Computed values

1. AmIF (space group No. 129): r2SCAN+rVV10 maximum sphere-projected spin moment 6.29 μB
2. SrCoAuP (space group No. 129): r²SCAN maximum sphere-projected spin moment 0.66 μB
3. Zr4TiZn7 (space group No. 2): r²SCAN maximum sphere-projected spin moment 0.88 μB
4. LaMn2Ge2 (space group No. 139): r²SCAN maximum sphere-projected spin moment 3.72 μB [experiment: ordered moment 3 μB (for Mn, 2 K, neutron diffraction)]
5. AgMnOTe (space group P4/nmm): r²SCAN maximum sphere-projected spin moment 3.73 μB
6. InVTe3 (space group No. 11): r2SCAN+rVV10 maximum sphere-projected spin moment 2.06 μB
7. C3H7FeN2O2S (space group P-1): r2SCAN+rVV10 maximum sphere-projected spin moment 0.87 μB
8. SrYSi2 (space group No. 38): r²SCAN maximum sphere-projected spin moment 0.12 μB
9. Cr3B7O13F (space group No. 219): r2SCAN+U maximum sphere-projected spin moment 3.15 μB, splitting between spin-up and spin-down bands averaged over the top 1 eV of filled states 0.001 eV, average spin splitting in the lowest 1 eV of unoccupied states 0.00 eV
10. Sr2Fe3O3S2 (space group No. 55): r²SCAN maximum sphere-projected spin moment 3.18 μB, stabilization energy of the best altermagnetic state over the best competing magnetic state -45 meV per magnetic atom [experiment: ordered moment 3.6 μB (for Fe, 2 K, neutron powder diffraction)]
11. Cr3IrB3 (space group No. 63): r²SCAN maximum sphere-projected spin moment 2.08 μB, stabilization energy of the best altermagnetic state over the best competing magnetic state -70 meV per magnetic atom
12. Mg2MnPt3 (space group No. 65): r²SCAN maximum sphere-projected spin moment 4.07 μB
13. Rb2NpS3 (space group No. 12): r2SCAN+rVV10 maximum sphere-projected spin moment 2.97 μB
14. SrCoN (space group No. 131): r²SCAN maximum sphere-projected spin moment 1.43 μB, stabilization energy of the best altermagnetic state over the best competing magnetic state -362 meV per magnetic atom
15. KMnW2O8 (space group No. 12): r2SCAN+U maximum sphere-projected spin moment 3.30 μB
16. KTl3Pu2Se6 (space group No. 12): r2SCAN+rVV10 maximum sphere-projected spin moment 4.32 μB